DFT results

Formula & Symmetry & Case & experiment & Theory & Remark & Result \\
\hline
orthorhombic CrK2OF5 & No. 63 & - & - & r2SCAN+U & without LO-TO splitting & maximum zone-center phonon frequency (no LO-TO splitting) 997 cm^-1 \\
orthorhombic CoHoC2 & No. 38 & - & - & r2SCAN meta-GGA & - & superconducting transition temperature for μ* = 0.10 without 4f moments 0.00 K; superconducting transition temperature for μ* = 0.16 without 4f moments 0.00 K \\
orthorhombic TiMnO4 & No. 66 & - & - & r2SCAN+U shifted to the HSE06 gap & - & threshold energy for direct absorption of 1 per micrometer 3.56 eV; calculated absorption onset relative to the band gap 0.31 eV; threshold energy for direct absorption of 10 per micrometer 3.88 eV; α_dir(589 nm) 0.00 per μm; ideal PCE at 0.5 μm absorber thickness (direct transitions only) 1.3 % \\
tetragonal Hf5Te4(100)/orthorhombic AlInN2(100) [wurtzite (11-20)] stack & - & - & - & r2SCAN+rVV10 & this method failed a lab check: work of separation & interface separation energy 0.679 J/m² \\
monoclinic PtPb2Br8 & No. 12 & - & - & HSE06 hybrid DFT & - & calculated minimum direct band gap 2.23 eV; calculated band-gap energy (incl. SOC) 1.97 eV; calculated min. direct gap (incl. SOC) 2.18 eV \\
monoclinic Pd2NiK3O6 & No. 12 & - & - & r2SCAN+U & - & saturation magnetisation μ_0M_s 0.23 T \\
rhombohedral Mg4TeSe3 & No. 160 & - & - & r2SCAN+rVV10 & - & Mg-projected ⟨ωph⟩ 243 cm^-1; Te-projected ⟨ωph⟩ 99 cm^-1; Se-projected ⟨ωph⟩ 132 cm^-1 \\
monoclinic GaTlS2 & - & - & band gap 2.55 eV (monoclinic layered, 10 K) & HSE06 hybrid DFT & - & calculated Eg 2.29 eV \\
ScMoAl & Imma & - & - & r2SCAN meta-GGA & - & 3d orbital population per Sc atom (occupied states) 1.7; band center ε_3d − EF of occupied Sc states -1.59 eV; 4d orbital population per Mo atom (occupied states) 5.5; band center ε_4d − EF of occupied Mo states -2.02 eV; 3p orbital population per Al atom (occupied states) 2.4; band center ε_3p − EF of occupied Al states -2.80 eV \\
trigonal TiK2F6 & No. 164 & - & - & r2SCAN+U+rVV10 & - & net magnetic moment μ 0.00 Bohr magnetons per atom \\
o'-P2O5 & No. 62 & - & - & r2SCAN+rVV10 & - & 3p orbital population per P atom (occupied states) 1.1; centroid of the occupied P 3p PDOS (E_VBM = 0) -6.17 eV; 2p orbital population per O atom (occupied states) 4.9; centroid of the occupied O 2p PDOS (E_VBM = 0) -3.14 eV \\
monoclinic WLaON2 & No. 14 & - & - & r2SCAN meta-GGA & - & B0 227 GPa \\
tetragonal Pr9Sb5O5 & No. 85 & - & - & r2SCAN+rVV10 & metallic, and in good metals electrons carry most of the heat & Pugh's ductility index (B/G) 2.04; longitudinal speed of sound 4.42 km s⁻¹; transverse acoustic velocity 2.40 km s⁻¹; mean sound velocity vm 2.68 km s⁻¹; T_Debye 270 K; minimum phonon thermal conductivity 0.59 W/(m·K) \\
orthorhombic VTaGe & No. 74 & - & - & PET-OMat-S (machine-learned potential) & without LO-TO splitting & maximum zone-center phonon frequency (no LO-TO splitting) 403 cm^-1 \\
tetragonal Ni6SiAs & No. 123 & - & - & r2SCAN meta-GGA & - & unscreened Drude plasma energy 2.92 eV; minimum unscreened plasma energy over polarizations 2.62 eV; ħω of the lowest plasmon 19.74 eV; quasi-static Q_LSPR (−ε1/ε2) at 633 nm 0.49; solar absorptance αs (opaque) 37 %; luminous transmittance T_lum for a 10 nm thin film 19 % \\
orthorhombic Nb2TiMgPb4O12 & No. 25 & - & - & r2SCAN meta-GGA & - & average Bader volume per Pb atom 19.9 Å^3; average Bader volume per Mg atom 4.6 Å^3; average Bader volume per Ti atom 7.1 Å^3; average Bader volume per Nb atom 9.0 Å^3; average Bader volume per O atom 12.9 Å^3 \\
monoclinic Sn2Ge2SeSTe2 & No. 6 & - & - & r2SCAN+rVV10 & - & direction-averaged hole mass mh (harmonic mean) 0.269 m_0 \\
trigonal Zr2S2SeTe & No. 156 & - & - & rVV10 & - & lowest zone-center optical phonon frequency (negative if imaginary) 26.20 cm^-1 \\
tetragonal Mg2K2AsP & No. 99 & arsenic antisite on the phosphorus site, at the chemical potential limit most favorable to the defect & - & r2SCAN+rVV10 with HSE06 band edges & - & midgap formation energy -0.03 eV \\
trigonal Y3As2Bi & No. 164 & (0001) plane strained biaxially by +1.6%, remaining dimensions unchanged & - & DFT-LDA & - & DOS within ~0.2 eV of EF 0.194 states/eV per atom \\
orthorhombic SrSi6 & No. 63 & - & - & r2SCAN meta-GGA & - & unscreened Drude plasma energy 4.67 eV; minimum unscreened plasma energy over polarizations 2.17 eV; ħω of the lowest plasmon 15.50 eV; solar absorptance αs (opaque) 49 %; luminous transmittance T_lum for a 10 nm thin film 27 %; width of the energy range where the principal components of Re ε differ in sign 0.40 eV \\
monoclinic YHoCe2N4 & No. 10 & - & - & r2SCAN meta-GGA & - & Ho–N nearest-neighbor distance 2.46 Å; Y–N nearest-neighbor distance 2.47 Å; Ce–N nearest-neighbor distance 2.50 Å \\
tetragonal Pd2Rh4Zr2B & No. 139 & - & - & r2SCAN meta-GGA & - & principal EFG component Vzz at the Zr site -1.03 ×10²¹ V/m²; Zr quadrupolar asymmetry parameter ηQ 0.00; size of the Zr NMR quadrupolar coupling CQ 4.40 MHz; highest Zr NQR frequency 1.32 MHz; principal EFG component Vzz at the Rh site -4.21 ×10²¹ V/m²; Rh quadrupolar asymmetry parameter ηQ 0.28 \\
Fm-3m LaSe(100) on Fddd Sc2S3(001) & - & - & - & r2SCAN+rVV10 & this method failed a lab check: work of separation & interface separation energy 1.04 J/m² \\
tetragonal Ga3CuAs2Se2 & No. 115 & - & - & HSE06 + SOC & - & intrinsic S at 600 K -562 μV/K; intrinsic S at 900 K -384 μV/K \\
monoclinic Ta2O5 & No. 8 & nitrogen dopant on an oxygen site, site 2a: 0.32 0 0.16 & - & r2SCAN with HSE06 band edges & further charges may be stable & (3+/+) defect level above the top of the valence band 1.80 eV; (3+/+) defect level below the bottom of the conduction band 2.83 eV; (+/-) defect level above the top of the valence band 2.01 eV; (+/-) defect level below the bottom of the conduction band 2.63 eV \\
tetragonal PbCs2Br2F2 & No. 139 & - & - & r2SCAN+rVV10 & - & CBM effective mass 0.75 m_0 \\
monoclinic Zn2Cu4Sc3 & No. 12 & - & - & r2SCAN meta-GGA & - & average Bader volume per Sc atom 11.4 Å^3; average Bader volume per Cu atom 18.2 Å^3; average Bader volume per Zn atom 17.9 Å^3 \\
DyWO4Cl & C2/m & at 300 K & - & r2SCAN meta-GGA & - & grain-interior phonon thermal conductivity parallel to a at 100 nm grain size 1.4 W/(m·K); κL along b in a single 100 nm grain 1.4 W/(m·K); grain-interior phonon thermal conductivity parallel to c at 100 nm grain size 1.7 W/(m·K) \\
LiCa2BiSe4 & P2/m & - & - & r2SCAN+rVV10 & - & calculated minimum direct band gap 1.92 eV; calculated band-gap energy (incl. SOC) 1.23 eV \\
CsCrSnSe4 & Pm & - & - & r2SCAN+rVV10 shifted to the HSE06 gap & - & RI (λ = 589 nm, ⊥ ab plane) 2.68; refractive index nb at 589 nm 3.09; refractive index at 589 nm for light polarized along a 3.11 \\
cubic Au3Dy3Sb4 & No. 220 & T/K = 600 & - & r2SCAN meta-GGA & - & third- to second-order force ratio F3/F2 in percent at classical thermal displacements 28; percent 4-phonon contribution to τ⁻¹ of heat-carrying phonons 10; percent of lattice heat conduction due to interband phonon tunneling 19 \\